{"formula": "CeAu2Ge2 (I4/mmm, down to 1.8 K, by magnetic susceptibility, on a single crystal)", "source": "experimental", "direction of the moments": "along c"}
{"formula": "Mn5Ge3 (P63/mcm, at 2 K, by magnetometry, on a single crystal)", "source": "experimental", "direction of the moments": "along c"}